Computed values

1. Pd3Bi with 12/24 substitution of Pd atoms by Au and 4/8 substitution of Bi atoms by Pb: DFT (r2SCAN) (remark: it fails the test of stability) relative formation volume ΔV_f/V_elements -9.71 %, energy of formation ΔE_f -0.142 eV/atom, energy with respect to the most stable combination of other phases 0.051 eV/atom
2. ordered SrBr1.6Cl0.4 in No. 85: r2SCAN+rVV10 50 K vibrational entropy 21.6 J/(mol K), 100 K vibrational entropy 56.4 J/(mol K), 200 K vibrational entropy 102.3 J/(mol K), 298 K vibrational entropy 131.1 J/(mol K), 600 K vibrational entropy 182.7 J/(mol K), 1000 K vibrational entropy 220.8 J/(mol K)
3. Ti3GaC (titanium gallium carbide) in No. 221: PBEsol+DMFT Sommerfeld coefficient γ 8.470 mJ/(mol K²)
4. Sc3FeGa3 in C2/m: DFT (r2SCAN) E_above_hull 54 meV atom⁻¹, E_coh per atom 4.14 eV per atom, electronic DOS g(E_F) 0.43 per eV per atom, bare Sommerfeld coefficient 7.14 mJ/(mol K²), ρ_calc 5.10 g/cc
5. Ba3Sn4Ge2 (barium tin germanide) in No. 12: DFT (r2SCAN) E_above_hull 15 meV atom⁻¹, E_coh per atom 3.65 eV per atom, electronic DOS g(E_F) 0.03 per eV per atom, bare Sommerfeld coefficient 0.63 mJ/(mol K²), ρ_calc 5.72 g/cc, E_form (SOC) -0.661 eV per atom
6. La2NiSe (lanthanum nickel selenide) in No. 63: r2SCAN+rVV10 E_above_hull 72 meV atom⁻¹, E_coh per atom 5.21 eV per atom, electronic DOS g(E_F) 0.61 per eV per atom, bare Sommerfeld coefficient 5.72 mJ/(mol K²), ρ_calc 6.68 g/cc
7. amorphous aluminum hafnium silicon oxide (Al0.55Hf0.35Si0.1O1.725): r2SCAN+rVV10 (remark: a learned potential made the glass) phonon contribution to the entropy at 300 K 1.90 k_B per atom, zero-point energy (ZPE) 83.5 meV atom⁻¹
8. ordered Mo0.25W0.75 in No. 10, on the lattice of TiW3: PBEsol+DMFT Sommerfeld coefficient γ 1.141 mJ/(mol K²)
9. Mn2P (manganese phosphide) in No. 140, +1.2% shear strain between [001] and [110]: PBEsol+DMFT Sommerfeld coefficient γ 14.979 mJ/(mol K²) [expt.: unstrained Mn2P (P-62m): Sommerfeld coefficient 23.7 mJ/(mol K²) (by adiabatic calorimetry)]
10. MgRh3B (magnesium rhodium boride) in No. 221: PBEsol+DMFT Sommerfeld coefficient γ 9.975 mJ/(mol K²)
11. MgWRh2 intermetallic in No. 123: PBEsol+DMFT Sommerfeld coefficient γ 6.236 mJ/(mol K²)
12. FeCo2Ga3 intermetallic in No. 123: DFT (r2SCAN) E_above_hull 86 meV atom⁻¹, E_coh per atom 3.90 eV per atom, electronic DOS g(E_F) 0.26 per eV per atom, bare Sommerfeld coefficient 3.72 mJ/(mol K²), ρ_calc 8.80 g/cc